As measured, NH12NbC4O13 (P21/m, Z = 2, 153 K, diffraction) is found to have a unit-cell volume of 580.2 Å³.
Pr5B2C5 (P4/ncc, 48 atoms per cell, 293 K, diffraction) was studied experimentally, and its unit-cell volume equals 782.9 Å³.
WSF4 (Pca21, Z = 8, diffraction) was studied experimentally, and its unit-cell volume equals 883.3 Å³.
Zr7Ni10 (Aea2, Z = 4, diffraction) was studied experimentally, and its unit-cell volume equals 1045 Å³.